Calculated properties

crystal & space group & case & functional & remark & result & lab value \\
\hline
Hf₃WSi₂C₆ & P3m1 & - & DFT (LDA) & - & density of states within about 0.4 eV of the Fermi level 0.332 states/eV per atom & - \\
In₃Al₃Sb₂As₄ & P3m1 & at a pressure of 3 GPa & DFT-PBEsol & - & lowest optical phonon at the zone centre (negative if imaginary) 27.23 cm⁻¹ & - \\
ZnVO₃ & P-1 & - & r²SCAN+U shifted to the HSE06 gap & - & refractive index at long wavelengths 1.94; electronic permittivity 3.76; refractive index at 589 nm 1.99; birefringence at long wavelengths 0.203; birefringence at 589 nm 0.225; Abbe number 21 & - \\
Sr₂ScO₃Cl & P4/nmm & (100) surface plane, 4.1 Å thin film & DFT-r2SCAN & - & surface energy 0.75 J/m² & - \\
La2Co2Ni15 & R-3m & - & DFT-r2SCAN & - & electrons per atom (filled shells, La 5d) 2.6; band centre from the Fermi level (filled shells, La 5d) -2.92 eV; electrons per atom (filled shells, La 4f) 0.2; band centre from the Fermi level (filled shells, La 4f) -1.90 eV; electrons per atom (filled shells, Co 3d) 7.7; band centre from the Fermi level (filled shells, Co 3d) -2.77 eV & - \\
Mn3Co6Ge2P & P-3m1 & - & DFT-r2SCAN & - & density 8.53 g/cm³; energy above competing phases 40 meV/atom; cohesive energy 4.40 eV/atom; states at Fermi level 0.25 per eV per atom & - \\
NaSbTe2 & P4mm & - & DFT-HSE06 & - & calculated smallest direct gap 0.313 eV & NaSbTe2 (alloy, Fm-3m): band gap 0.47 eV \\
Na₃NdBi₂S₆ & C2/m & - & DFT-HSE06 & 4f levels left out & calculated least direct gap 3.06 eV & - \\
LiCu₂InTiSe₄ & P-42m & - & DFT-r2SCAN & doubtful & hole mass (harmonic mean over directions) 0.844 m_e & - \\
Sc₅S₆ & C2/m & dilute Zr-for-Sc substitution & DFT-r2SCAN & - & heat of solution at saturation 0.25 eV; change of volume -0.6 Å³ per solute atom & - \\
PdO2 & R-3m & - & r²SCAN+rVV10 & - & bulk modulus 85 GPa & - \\
Cr3SnS8 & R-3m & - & DFT-HSE06 & - & calculated band gap 0.00 eV & - \\
Sr₂AgZn₃Ge₄ & P-4m2 & - & DFT-r2SCAN & - & plasma frequency 4.09 eV; rms Fermi velocity 6.69 ×10⁵ m/s; resistivity times mean free path 21.7 ×10⁻¹⁶ Ω m²; lowest plasma frequency 3.08 eV; highest plasma frequency 4.51 eV; resistivity times mean free path along best axis 18.7 ×10⁻¹⁶ Ω m² & - \\
Bi₂CuInO₆ & P-1 & - & r²SCAN+rVV10 & - & formation energy -1.27 eV per atom & - \\
TaZn2 & P63/mmc & - & DFT-r2SCAN & - & resistivity times mean free path along worst axis 31.5 ×10⁻¹⁶ Ω m² & - \\
Hf4B2GeZn & P-6m2 & - & PBEsol+SOC & - & formation energy -0.43 eV per atom & - \\
Ti₃Ir₂Pd & P4/mmm & - & DFT-r2SCAN & - & net spin moment (with spin-orbit coupling) 1.33 μB per formula unit & - \\
ScMn₃Ge₂ & P6₃/mmc & - & DFT-r2SCAN & - & mean Bader charge (Sc) 1.57 e; mean Bader charge (Mn) 0.32 e; mean Bader charge (Ge) -1.27 e & - \\
Zr₁₃Rh₂ & P-1 & - & DFT-r2SCAN & - & electrons per atom (filled shells, Zr 4d) 3.1; band centre from the Fermi level (filled shells, Zr 4d) -1.53 eV; electrons per atom (filled shells, Rh 4d) 8.3; band centre from the Fermi level (filled shells, Rh 4d) -3.19 eV & - \\
Sc₄IrZn₃ & P4/mmm & - & DFT-r2SCAN & - & magnetic moment 0.01 μB per atom & - \\
Cu₂NiPSe₄ & P1 & - & DFT-r2SCAN & - & log moment slope with log volume 1.23 & - \\
gallium nitride & - & complex of a S-for-N substitution and a Fe-for-Ga substitution & DFT-r2SCAN & - & transition level above valence band (+1/0) 1.59 eV & - \\
NdMnSbO & P4/nmm & 300 K & DFT-r2SCAN & - & frequency below which heat is carried (50%) 55 cm-1; frequency below which heat is carried (90%) 200 cm-1 & - \\
Sr₂Ag & I4/mcm & (101) surface plane, 10.5 Å thin film & DFT-r2SCAN & - & mean distance to the nearest neighbour 3.170 Å; distance between the film's outermost nuclei 8.841 Å; shortest distance between two atoms 2.960 Å & - \\